FrBO2 (space group R-3c, rhombohedral) by DFT-r2SCAN → formation energy -2.38 eV per atom
Ta3Bi2S6 (space group P63/mcm, hexagonal) by DFT-r2SCAN → 298 K rms displacement ⟨u_c²⟩^(1/2) of bismuth atoms 0.099 Å, 298 K rms displacement ⟨u_⊥c²⟩^(1/2) of bismuth atoms 0.118 Å, 298 K rms displacement ⟨u_c²⟩^(1/2) of tantalum atoms 0.069 Å, 298 K rms displacement ⟨u_⊥c²⟩^(1/2) of tantalum atoms 0.067 Å, 298 K rms displacement ⟨u_c²⟩^(1/2) of sulfur atoms 0.075 Å, 298 K rms displacement ⟨u_⊥c²⟩^(1/2) of sulfur atoms 0.076 Å
InAu4Ag (space group C2/m, monoclinic) by DFT-r2SCAN → Fermi-level DOS projected onto Ag 4d orbitals (per eV per Ag atom) 0.050, Fermi-level DOS projected onto Au 5d orbitals (per eV per Au atom) 0.082, Fermi-level DOS projected onto In 5s orbitals (per eV per In atom) 0.16, Fermi-level DOS projected onto In 5p orbitals (per eV per In atom) 0.38
ordered CsBa0.75Sr0.25As0.5Sb0.5 (space group Fmm2, orthorhombic) by DFT-r2SCAN → ε∞ (isotropic average) 5.767, static refractive index n(0) averaged over directions 2.401
ordered Hf0.5Zr0.5Co (space group P4/mmm, tetragonal) by DFT-r2SCAN → ε″ (interband, 0.5 eV) 19, ε″ (interband, 0.75 eV) 21, ε″ (interband, 1 eV) 18, ε″ (interband, 1.25 eV) 14, ε″ (interband, 1.5 eV) 12, ε″ (interband, 2 eV) 15
RuWB (space group Pnma, orthorhombic) by DFT-r2SCAN → reflectivity at 450 nm 56 %, reflectivity at 550 nm 54 %, reflectivity at 633 nm 58 %, reflectivity at 650 nm 58 %
C20H22Ag2F12O4S4 (space group P-1, triclinic) by r2SCAN+rVV10 → E(VB) − E(VB−1) 0.00 eV
AlCo2U2 (space group P4/mbm, tetragonal) by DFT-r2SCAN → unscreened Drude plasma energy 2.64 eV, minimum Drude plasma frequency over polarization directions 2.39 eV, lowest-energy plasmon 16.00 eV, LSPR quality factor −ε′/ε″ (λ = 633 nm) 0.03, solar absorptance αs (opaque) 37 %, daylight transmittance of a 10 nm film 15 %
Bi2InSe4 (space group Pbam, orthorhombic) by MACE-MPA-0 (machine-learned potential) (remark: doubtful: it relaxed to a cell whose proportions differ from the given one's by over 8%) → Voigt–Reuss–Hill shear modulus 11.03 GPa, Young's modulus (Voigt–Reuss–Hill average) 27.70 GPa, isotropic Poisson ratio (VRH) 0.256, longitudinal wave velocity of the polycrystalline aggregate 2.208 km s⁻¹, polycrystalline shear wave velocity 1.265 km s⁻¹, Debye temperature (elastic) 135.8 K
GdLi3As2 (space group P-3m1, trigonal) by r2SCAN shifted to the HSE06 gap → calculated excess of the optical onset over the energy gap 0.96 eV, direct absorption edge (α = 10 μm⁻¹) 1.79 eV, direct absorption coefficient at 589 nm 24 per μm, ideal solar cell efficiency for a 0.5 μm thick absorber with direct absorption only 7.5 %
DyPSe3S (space group P-1, triclinic), selenium-site bromine, lattice site 2i, frac. coords [0.43, 0.26, 0.38] by r2SCAN+rVV10 with HSE06 band edges → number of unpaired electrons (q = +1) 0.00, number of unpaired electrons (q = 0) 1, number of unpaired electrons (q = -1) 0.00
PaIr3(110) on Cu2GeSe3(010) by r2SCAN+rVV10 (remark: this method failed a lab check: work of separation) → ideal work of separation (W_sep) 2.92 J m-2
MgSnN2 (magnesium tin nitride) (space group I-42d, tetragonal) by DFT-r2SCAN → EFG Vzz (N) -4.67 ×10²¹ V/m², asymmetry parameter of the electric field gradient at N 0.83, unsigned quadrupole coupling constant (QCC) of N 2.31 MHz, highest-frequency N NQR line 2.21 MHz
CaSO4(010) on CsPbF3(100) by r2SCAN+rVV10 → ideal work of separation (W_sep) 0.50 J m-2, shortest interatomic distance across the interface 2.20 Å, interfacial dipole shift 1.39 eV
Cu2O (red copper oxide) (space group Pn-3m, cubic), complex of oxygen-site chlorine and copper-site zinc by DFT-HSE06 (remark: Cl_O–Zn_Cu(+2) is lower with its parts further apart) → binding energy ((Cl_O-Zn_Cu)•• formed from Cl_O• + Zn_Cu•, positive = bound) -0.83 eV
HBr3 (space group P-1, triclinic) by r2SCAN with spin–orbit coupling → spin splitting ΔEVB 0.00 meV, spin-splitting parameter α of the valence band 0.00 eV Å, conduction band spin-splitting energy 0.00 meV, k-linear conduction-band spin-splitting coefficient 0.00 eV Å
NbVCTe2 (space group P3m1) by r2SCAN+rVV10 → modulus of rigidity (G) 41.4 GPa, elastic modulus (E) 102 GPa, Poisson's ratio 0.23, density 7.32 g/cm3, bulk modulus under hydrostatic loading 50.9 GPa
Li10B14O25Br2 (space group F23) by DFT-r2SCAN → cell volume per atom 8.8 Å3/atom
LuBaTe2Cl (space group P4/mmm, tetragonal) by DD-PBE0 → calculated band gap 1.55 eV
C8H7BrN2 (space group P21/c, monoclinic) by r2SCAN+rVV10 → electron DOS effective mass 4.6 m0, effective conduction band density of states (300 K) 2.5e+20 cm^-3, energy offset of the second conduction band from the first 0.00 eV, effective hole mass 17 m0, hole DOS effective mass 11 m0, effective valence band density of states (300 K) 9.1e+20 cm^-3
ZnHg2S3 (space group Cmc21, orthorhombic) by r2SCAN+rVV10 → formation energy -0.45 eV per atom
MgAs4 (space group P21/c) by DFT-r2SCAN → hydrostatic pressure coefficient of the energy gap -54.2 meV/GPa, calculated change in band gap per unit volumetric strain 2.69 eV, calculated rate of change of the minimum vertical gap with the natural logarithm of volume 2.78 eV, bulk modulus under hydrostatic loading 49.6 GPa
Pt3Mg2O8 (space group C2/m, monoclinic) by DFT-r2SCAN → bandgap (r2SCAN, SOC not included) 1.75 eV
Ga2I3 (space group P21/c, monoclinic) by r2SCAN+rVV10 → second-order elastic constant C11 22.7 GPa, second-order elastic constant C12 9.0 GPa, second-order elastic constant C13 6.3 GPa, second-order elastic constant C22 20.4 GPa, second-order elastic constant C23 10.1 GPa, second-order elastic constant C33 18.9 GPa
AlSiTe3 (space group C2/m, monoclinic), +1% isotropic strain within the (001) plane by DFT-HSE06 → calculated band gap 1.71 eV
SrCoRuSi2 (space group I-4m2) by DFT-r2SCAN → volume-normalised absorption cross-section of a small spherical particle in water over 400–700 nm 16 μm²/μm³, volume-normalised absorption cross-section of a small spherical particle in water over 700–1350 nm 8.4 μm²/μm³
wurtzite InAs (space group P63mc), +3% uniaxial strain along [0001] by r2SCAN+D4 → calculated band gap 0.00 eV [experiment: InAs (wurtzite, P63mc): band gap = 0.44 eV (nanostructure, 300 K, polarized photocurrent spectroscopy)]
BiInTe2 (space group R3m, rhombohedral), (11-20) surface plane, 11.0 Å thick layer by DFT (LDA) → E_vac − E_VBM 4.56 eV
ordered TaMo0.5W0.5PtAl5 (space group Fmm2, orthorhombic), 5 GPa by DFT-PBEsol → N(E) within ~0.4 eV of EF 0.411 states/eV per atom
ZrSi on Si(110), with segregated In by DFT-r2SCAN → areal energy density of the interface 1.46 J m-2
WVGe2Si2 (space group C2/m, monoclinic) by PET-MAD-S 1.6 (machine-learned potential) → lowest zone-center optical phonon frequency (negative if imaginary) 165.9 cm⁻¹
Ga2RhTi2 (space group P4/mbm, tetragonal) by DFT-r2SCAN → DOS at EF 0.69 per eV per atom